When Li2InGaTe4 (I-4) is calculated with LDA, the volume is 29.7 Å³ per atom.
When tetragonal V3RhH (P4_2/mmc) is calculated with LDA, the volume is 10.7 Å³ per atom.
When monoclinic TlTeO2F (Cm) is calculated with r2SCAN, the volume is 20.2 Å³ per atom.
We ran PET-OMAD-S (machine-learned potential) on CaRu2P2 (I4/mmm) and found that its volume is 15.6 Å³ per atom.
We ran GFN1-xTB (tight binding) on W7Ta (Pm-3) and found that its volume is 17.3 Å³ per atom.
Experiment gives unstrained C (Fd-3m) a volume of 5.67 Å³/atom (313 K, diffraction). We ran PBE on C (Fd-3m) (-1.6% biaxial strain in the (001) plane) and found that its volume is 5.5 Å³ per atom.
We ran HSE06 on LiB3O5 (Pna21) and found that its volume is 7.3 Å³ per atom.
When CsCrCl3 (P63mc) is measured, the volume is 28.38 Å³/atom (diffraction). We ran r2SCAN+U on monoclinic CsCrCl3 (cesium trichlorochromate(II)) (C2/c) and found that its volume is 28.8 Å³ per atom.
When monoclinic CrP4 (chromium tetraphosphide) (C2/c) is calculated with PBE, the volume is 15.0 Å³ per atom.
When triclinic Ca2Al2(B2O5)(BO3)2 (P-1) is calculated with r2SCAN, the volume is 12.2 Å³ per atom.
When Cs3Li2F5 (Amm2) is calculated with r2SCAN0, the volume is 20.9 Å³ per atom.
When rhombohedral LiScS2 (R-3m) (+1.5% [1-100] uniaxial strain) is calculated with PBEsol, the volume is 17.4 Å³ per atom.
When Sc2Ti3CN4 (R-3m) is calculated with r2SCAN, the volume is 10.4 Å³ per atom.
When cubic Ag6In2H (Fm-3m) is calculated with r2SCAN, the volume is 16.7 Å³ per atom.
We ran LDA on zinc-blende gallium(III) antimonide and found that its volume is 27.8 Å³ per atom.
When HfNbC2 (P4/mmm) is calculated with PBE, the volume is 11.9 Å³ per atom.
When trigonal RaCd2As2 (P-3m1) is calculated with r2SCAN+rVV10, the volume is 28.3 Å³ per atom.
In experiments on SrMg2Sb2 (P-3m1), the volume is 29.96 Å³/atom (diffraction). When monoclinic SrMg2Sb2 (C2/m) is calculated with PBE (remark: doubtful: the cell isn't fully relaxed), the volume is 31.4 Å³ per atom.
When cubic BaSr3S4 (Pm-3m) is calculated with PET-OMAD-S (machine-learned potential), the volume is 28.1 Å³ per atom.
Experimentally, BP (F-43m) has a volume of 11.77 Å³/atom (diffraction). We ran PBE on c-boron monophosphide and found that its volume is 11.8 Å³ per atom.
When trigonal Pd2AuSbSn (P3m1) is calculated with PET-MAD-S 1.6 (machine-learned potential), the volume is 19.9 Å³ per atom.
As measured, CuScS2 (P3m1) has a volume of 18.40 Å³/atom (diffraction). When trigonal CuScS2 (P3m1) is calculated with r2SCAN, the volume is 18.1 Å³ per atom.
Measurements on CsNa2BO3 (Pmmn) find a volume of 14.52 Å³/atom (diffraction). We ran r2SCAN on orthorhombic CsNa2BO3 (Pmmn) and found that its volume is 14.4 Å³ per atom.
As measured, unstrained PtS (P42/mmc) has a volume of 18.36 Å³/atom (diffraction). We ran GFN1-xTB (tight binding) on tetragonal PtS (platinous sulfide) (P4_2/mmc) ((001)-plane biaxial strain: -4.5%) (remark: doubtful: it relaxed to a cell whose proportions differ from the given one's by over 8%) and found that its volume is 17.9 Å³ per atom.
We ran r2SCAN on rhombohedral Ir3In2S2 (R-3m) and found that its volume is 18.0 Å³ per atom.
When monoclinic Ti3SiO8 (Pm) is calculated with PBEsol, the volume is 15.4 Å³ per atom.
We ran PBEsol+SOC on trigonal AlBPSb (P3m1) and found that its volume is 19.3 Å³ per atom.
We ran PBEsol on cubic LiTiPd2 (Fm-3m) and found that its volume is 14.1 Å³ per atom.
We ran PBE on monoclinic Na2LiCo3O6 (C2/m) and found that its volume is 9.3 Å³ per atom.
We ran r2SCAN on hexagonal Re3N (P-6m2) and found that its volume is 12.2 Å³ per atom.
In experiments on unstrained BaCu2S2 (Pnma), the volume is 19.67 Å³/atom (diffraction). We ran PBEsol on beta-BaCu2S2 ((001)-plane biaxial strain: +1.5%) and found that its volume is 18.6 Å³ per atom.
When trigonal Li4Sc2Nb2C3 (P-3m1) is calculated with r2SCAN, the volume is 16.9 Å³ per atom.